Computed values

crystal & symmetry & observed & functional & remark & result \\
\hline
layered perovskite Ca3Ti2O7 & - & - & DFT (r2SCAN) & signs depend on the cell's orientation & SHG tensor component d33 -4.79 pm/V; SHG tensor component d32 -2.40 pm/V; SHG tensor component d31 -1.77 pm/V \\
TiNi4Au & F-43m & - & DFT (r2SCAN) & - & formation energy from the elements -0.31 eV/atom \\
Co2Hf2NbN5 & Cm & - & DFT (r2SCAN) & - & volume per atom 10.9 Å3/atom \\
Be13C5N2 & R3m & - & DFT (r2SCAN) & - & theoretical density 2.51 g cm⁻³; formation energy with respect to competing phases 53 meV/atom; cohesive energy (E_coh) 5.32 eV/atom \\
InSc2Zr & P4/mmm & - & r2SCAN+SOC & - & D(E) averaged from about 0.2 eV below to about 0.2 eV above EF 0.864 states/eV per atom; average vF 3.205 10⁵ m/s \\
NaCo(HCO2)3 & C2 & - & r2SCAN+U & - & shortest H–C bond length 1.11 Å; shortest C–O bond length 1.23 Å; shortest Co–O bond length 2.07 Å; shortest Na–O bond length 2.28 Å \\
KCuZrTeSe2 & Cmcm & - & r2SCAN+rVV10 & - & E_above_hull 17 meV/atom; cohesive energy (E_coh) 4.34 eV/atom; theoretical density 5.05 g cm⁻³; formation energy E_f calculated with spin–orbit coupling (SOC) -1.177 eV/atom \\
Ta2NbIr & Fm-3m & - & rVV10 & - & lowest Γ-point phonon frequency excluding acoustic modes (imaginary reported as negative) 141.2 1/cm \\
Zr6IrSn & Pm-3 & - & DFT (r2SCAN) & - & calculated band gap in the presence of spin-orbit coupling 0.00 eV \\
spinel CdCr2S4 & Fd-3m & volume = 19.05 Å³/atom (diffraction) & DFT (PBEsol) & - & volume per atom 18.7 Å3/atom \\
Be3SiS5 & C2221 & - & hybrid DFT (HSE06) & - & calculated E_gap 3.79 eV \\
CsNiS & C2/m & - & hybrid DFT (HSE06) & - & calculated E_gap 0.00 eV \\